Calculated properties

Calculations on ZnSiN$_2$ in P3m1, no. 156 with PBE yield an orientationally averaged effective hole mass (harmonic average) of 0.582 m0, a shear modulus (VRH average) of 91.43 GPa, a VRH-averaged elastic modulus E of 231.8 GPa, a second-order elastic constant C$_{11}$ of 299.3 GPa and a second-order elastic constant C$_{12}$ of 113.1 GPa.
Calculations on Al$_6$P$_5$N in P31m, no. 157 with PET-OMat-S (machine-learned potential) yield a formation energy per atom of -0.69 eV atom⁻¹.
With r²SCAN, we obtain for SrMnO$_3$ in C222$_1$, no. 20 a volume per atom of 11.6 Å^3/atom. Experiment gives SrMnO3 (P63/mmc) a volume of 11.64 Å³/atom (diffraction).
With r2SCAN+U, with Eu²⁺ and U = 5 eV, we obtain for EuMnSbF in P4/nmm a position of the lowest unoccupied 4f level (r2SCAN+U) of 9.6 eV and a top of the occupied 4f states (r2SCAN+U) of -1.2 eV.
With PBEsol, we obtain for TiMoGe$_2$ in P4mm, no. 99 a frequency of the lowest Γ-point optical mode (negative values denote imaginary frequencies) of 132.5 cm^-1, a basal-plane ρ$_e$-ph at room temperature of 11.38 uOhm cm, a phonon-induced electrical resistivity in the c direction at room temperature of 47.93 uOhm cm, an EPC constant λ of 0.344 and a 300 K electron mean free path of 8.178 nm.
With RPBE, we obtain for Hf3Ta2Ge3C in P63/mcm (compare: elements) a GGA-RPBE atomic volume of 16.62 Å^3/atom and a ΔE$_f$ (RPBE) of -0.677 eV atom⁻¹.
Calculations on CeZrF$_7$ in P2$_1$, no. 4 with r2SCAN+U yield a shear modulus μ of 24.1 GPa and a Young's modulus of elasticity of 62 GPa.
With PBEsol, we obtain for 3C-GaP ((001) in-plane biaxial strain of +0.5%) a mass per unit volume of 4.139 g cm⁻³, a ⟨d$_{NN}$⟩ of 2.359 angstrom, a shortest P nearest-neighbour distance of 2.359 angstrom, a longest P–X distance (X = first-shell neighbor) of 2.359 angstrom and a strain along the (001) plane normal of -0.504 %. When unstrained GaP (F-43m) is measured, the density is 4.14 g/cm³.